{"compound": "rock-salt RbF", "space_group": "Fm-3m", "method": "DFT (PBE)", "volume [Å³/atom]": 23.7, "expt.": "volume 22.43 Å³/atom (diffraction)"}
{"compound": "cristobalite-like GeSe2", "space_group": "I-42d, no. 122", "method": "DFT (PBEsol)", "volume [Å³/atom]": 26.9}
{"compound": "NbW4", "space_group": "R-3m, no. 166", "method": "PET-OMAD-S (machine-learned potential)", "volume [Å³/atom]": 16.0}
{"compound": "Bi2HgBa4", "space_group": "I4/mcm, no. 140", "method": "r²SCAN+rVV10", "volume [Å³/atom]": 42.3}
{"compound": "Li2O", "space_group": "Fm-3m, no. 225", "system": "-3% (001) biaxial strain", "method": "DFT (PBEsol)", "volume [Å³/atom]": 7.6, "expt.": "unstrained Li2O (Fm-3m): volume 8.18 Å³/atom (diffraction)"}
{"compound": "CuHg2Se", "space_group": "R-3m", "method": "r²SCAN+rVV10", "volume [Å³/atom]": 25.5}
{"compound": "VNb2C", "space_group": "P63/mmc", "method": "DFT (LDA)", "remark": "not the ground state; doubtful", "volume [Å³/atom]": 13.6}
{"compound": "CaF2", "space_group": "Fm-3m", "system": "at 20 GPa", "method": "PET-MAD-S 1.6 (machine-learned potential)", "volume [Å³/atom]": 11.5, "expt.": "CaF2 (Fm-3m) at ambient pressure: volume 13.58 Å³/atom (diffraction)"}
{"compound": "ThO4C", "space_group": "Pmm2, no. 25", "method": "r²SCAN+rVV10", "volume [Å³/atom]": 15.7}
{"compound": "TiHf2N3", "space_group": "I4/mmm, no. 139", "method": "DFT (PBEsol)", "volume [Å³/atom]": 10.8}
{"compound": "KI", "space_group": "Fm-3m", "method": "DFT (PBEsol)", "volume [Å³/atom]": 42.6, "expt.": "volume 43.78 Å³/atom (diffraction)"}
{"compound": "Cu3Ge4Te2I7", "space_group": "P3m1, no. 156", "method": "HSE06+D3", "volume [Å³/atom]": 28.7}
{"compound": "In2AlN3", "space_group": "P-3m1", "method": "DFT (PBEsol)", "volume [Å³/atom]": 11.1}
{"compound": "SiC3", "space_group": "P-4m2, no. 115", "method": "MS2", "volume [Å³/atom]": 8.0}
{"compound": "LaB3O6", "space_group": "C2, no. 5", "method": "hybrid DFT (HSE06)", "volume [Å³/atom]": 11.3, "expt.": "LaB3O6 (C2/c): volume 10.53 Å³/atom (diffraction)"}
{"compound": "CdBi2PbO6", "space_group": "R-3, no. 148", "method": "vdW-DF3-opt2", "volume [Å³/atom]": 15.9}
{"compound": "BiK3", "space_group": "P63/m, no. 176", "method": "r²SCAN+rVV10", "volume [Å³/atom]": 52.1, "expt.": "BiK3 (P63/mmc): volume 45.17 Å³/atom (diffraction)"}
{"compound": "Sn6YLa", "space_group": "Fm-3m, no. 225", "method": "DFT (LDA)", "volume [Å³/atom]": 25.0}
{"compound": "SnCdAcH", "space_group": "P3m1, no. 156", "method": "r²SCAN+rVV10", "volume [Å³/atom]": 23.1}
{"compound": "CdTe", "method": "SevenNet-0 (machine-learned potential)", "volume [Å³/atom]": 36.4, "expt.": "volume 34.01 Å³/atom (diffraction)"}
{"compound": "Cd3Rh2Mg2Sc5", "space_group": "F-43m, no. 216", "system": "spin-restricted", "method": "DFT (r2SCAN)", "volume [Å³/atom]": 21.3}
{"compound": "Cr9Co2S16", "space_group": "R3m, no. 160", "method": "DFT (r2SCAN)", "volume [Å³/atom]": 18.0}
{"compound": "rock-salt ZrC", "space_group": "Fm-3m", "system": "-1.5% biaxial strain in the (001) plane", "method": "DFT (r2SCAN)", "volume [Å³/atom]": 12.8, "expt.": "unstrained ZrC (Fm-3m): volume 12.98 Å³/atom (298 K, diffraction)"}
{"compound": "ReTaSi3", "space_group": "P4/nmm, no. 129", "method": "DFT (r2SCAN)", "volume [Å³/atom]": 13.9}
{"compound": "Ir2Sr", "space_group": "Fd-3m, no. 227", "system": "+3% (001) biaxial strain", "method": "PET-MAD-S 1.6 (machine-learned potential)", "volume [Å³/atom]": 19.6}
{"compound": "Hf2LaTlS6", "space_group": "Pmc21, no. 26", "method": "DFT (r2SCAN)", "volume [Å³/atom]": 23.5}
{"compound": "Pb4InMg3Na8", "space_group": "P-6m2, no. 187", "method": "DFT (PBE)", "volume [Å³/atom]": 30.1}
{"compound": "MoFeP2", "space_group": "P63/mmc", "system": "no spin", "method": "DFT (r2SCAN)", "volume [Å³/atom]": 13.0}
{"compound": "AgCuTi2", "space_group": "P3m1", "method": "SevenNet-0 (machine-learned potential)", "volume [Å³/atom]": 16.3}
{"compound": "MgSi", "space_group": "P-1, no. 2", "method": "DFT (PBEsol)", "volume [Å³/atom]": 18.6}
{"compound": "Ag", "method": "DFT (r2SCAN)", "volume [Å³/atom]": 17.3, "expt.": "volume 16.87 Å³/atom (diffraction)"}
{"compound": "BiAuLu", "space_group": "Pnma, no. 62", "method": "DFT (r2SCAN)", "volume [Å³/atom]": 25.0}